Computed values

Ga2 Ge1 S1 [I-42d] by DFT-r2SCAN → volume 22.1 Å³/atom
Co1 Hf2 N1 [Cmcm] by HSEsol → volume 13.4 Å³/atom
TiMn2 [P63/mmc] by LAK → volume 15.7 Å³/atom; vs expt.: volume = 13.27 Å³/atom (diffraction)
Nb1 Se4 Y1 [I41/a] by DFT-HSE06 → volume 26.2 Å³/atom